1. trigonal K6OPo2 in P-3m1, trigonal: DFT (r2SCAN) theoretical bandgap 1.62 eV
2. triclinic C10H20O4 in P-1, triclinic: hybrid DFT (HSE06) theoretical bandgap 7.01 eV
3. orthorhombic GaCsO2 in Pbca, orthorhombic: hybrid DFT (HSE06) theoretical bandgap 4.98 eV
4. Ag2SbS3 in Imm2, (010) surface, 11.8 Å film: DFT (PBEsol) (remark: doubtful: the cell's symmetry or starting geometry may have kept it from a lower structure) theoretical bandgap 0.00 eV
5. tetragonal Ga2Zr2Fe in P4/mbm, tetragonal: DFT (r2SCAN) theoretical bandgap 0.00 eV
6. orthorhombic Al5PtRhCa in Imm2, orthorhombic: DFT (r2SCAN) theoretical bandgap 0.00 eV
7. La3IrAg2 in Cmmm: DFT (r2SCAN) theoretical bandgap 0.00 eV
8. trigonal PtCoBa2O6 in P-3m1, trigonal: r²SCAN+U theoretical bandgap 1.21 eV
9. cubic AlIrMnV in F-43m, cubic: hybrid DFT (HSE06) theoretical bandgap 0.53 eV
10. Y2IrSb in Amm2: DFT (r2SCAN) theoretical bandgap 0.00 eV
11. trigonal GaScTeO6 in P-31c, trigonal: DFT (r2SCAN) theoretical bandgap 3.97 eV
12. (AgxCu1−x)2ZnSnS4 (x = 0.9) in I-42m, tetragonal, random-alloy phase: hybrid DFT (HSE06) theoretical bandgap 1.27 eV
13. rhombohedral Al5In2P3As4 in R3m, rhombohedral: DFT (PBEsol) theoretical bandgap 0.74 eV
14. tetragonal In2ZnGeN4 in I-42m, tetragonal: DD-RSH-CAM with spin-orbit coupling theoretical bandgap 1.63 eV
15. monoclinic AlZnAgS3 in Cm, monoclinic: GW (G0W0 from HSE06) theoretical bandgap 2.93 eV
16. trigonal FeRaTeO6 in P312, trigonal: hybrid DFT (HSE06) theoretical bandgap 1.45 eV
17. PtSSe in C2/m, +1.2% biaxial strain in the (100) plane: DD-RSH-CAM theoretical bandgap 1.03 eV
18. YFeIrSi2 in I-4m2: r²SCAN+rVV10 theoretical bandgap 0.00 eV
19. ZnCdSSe in Cm, at 0.5 GPa: DFT (PBEsol) theoretical bandgap 1.04 eV [lab value: Cd0.5Zn0.5S0.5Se0.5 (wurtzite, P63mc): band gap = 2.45 eV (film, 300 K, optical transmission)]
20. orthorhombic CrF3 in Pnma, orthorhombic: hybrid DFT (HSE06) theoretical bandgap 5.21 eV
21. tetragonal Sr2O3 in I4_1/amd, tetragonal: hybrid DFT (HSE06) theoretical bandgap 4.72 eV
22. BaMoxW1−xO4 (x = 0.75) in I4_1/a, tetragonal, random-alloy phase: hybrid DFT (HSE06) theoretical bandgap 5.64 eV
23. monoclinic BiSnMg4 in C2/c, monoclinic: hybrid DFT (HSE06) theoretical bandgap 0.00 eV
24. SiTe in Cmc21: hybrid DFT (HSE06) theoretical bandgap 0.99 eV [lab value: SiTe (amorphous): optical gap = 1.24 eV (mobility edge to mobility edge transition, pump-probe reflectivity)]